Calculated properties

optPBE-vdW run on orthorhombic CTe2 in Ibam finished: theoretical bandgap = 0.56 eV
LDA run on LiSbS in P21/m finished: theoretical bandgap = 0.00 eV
HSE06 run on cubic CoInCr4Se8 in F-43m finished: theoretical bandgap = 0.00 eV
GW (G0W0 from r²SCAN) run on Ba4AgAuO6 in Cmcm finished: theoretical bandgap = 3.31 eV
HSE06 run on trigonal Ta2MoSe4Te2 in P3m1, -2.4% [11-20] uniaxial strain finished: theoretical bandgap = 0.00 eV
HSE06 run on Co6NiGe4 in P3m1 finished: theoretical bandgap = 0.00 eV
r²SCAN+rVV10 run on monoclinic C4H6AgF6N2Sb in P2_1/c finished: theoretical bandgap = 3.54 eV
HSE06 run on monoclinic Li3YNp2Se6 in C2/m finished: theoretical bandgap = 1.23 eV
HSE06 run on orthorhombic MnFeRhGe in Pmn2_1 finished: theoretical bandgap = 0.00 eV
r²SCAN run on orthorhombic Pd4Te in Fdd2 finished: theoretical bandgap = 0.00 eV
r²SCAN0 run on LiHfPdGa in F-43m finished: theoretical bandgap = 1.88 eV
vdW-DF3-opt1 run on hexagonal TiO in P-62m, (0001)-plane biaxial strain: -0.75% finished: theoretical bandgap = 0.00 eV
r²SCAN+SOC run on cubic ZrV3 in Fm-3m, keeping the TiV3 lattice finished: theoretical bandgap = 0.00 eV
r²SCAN run on triclinic K4LiSn2N3 in P1 finished: theoretical bandgap = 0.09 eV
HSE06 run on monoclinic Tl3TmSe3 in P2_1/m (remark: 4f levels left out) finished: theoretical bandgap = 1.17 eV
HSE06 run on In2Ga3P3As2 in R3m finished: theoretical bandgap = 0.96 eV
r²SCAN+rVV10 run on trigonal CuAsTeSe in P3m1 finished: theoretical bandgap = 0.58 eV
LDA run on orthorhombic LiCaCl3 in Cmc2_1 finished: theoretical bandgap = 5.07 eV
r²SCAN+rVV10 run on Hg3Cd2S5 in R3m finished: theoretical bandgap = 0.31 eV
r²SCAN run on tetragonal Pt5ZnP in P4/mmm finished: theoretical bandgap = 0.00 eV
HSE06 run on Mn8O10Cl3 in P1 finished: theoretical bandgap = 2.51 eV
PBE0 run on wurtzite InAs in P63mc, +1% uniaxial strain along [0001] finished: theoretical bandgap = 1.03 eV; vs observed: InAs (wurtzite, P63mc): band gap 0.48 eV (nanostructure, 10 K, polarized photocurrent spectroscopy)
GW (G0W0 from r²SCAN) run on monoclinic BaSrSiSe4 in P2_1/m finished: theoretical bandgap = 3.94 eV
HSE06 run on trigonal RbYPuBr6 in P-31c finished: theoretical bandgap = 1.65 eV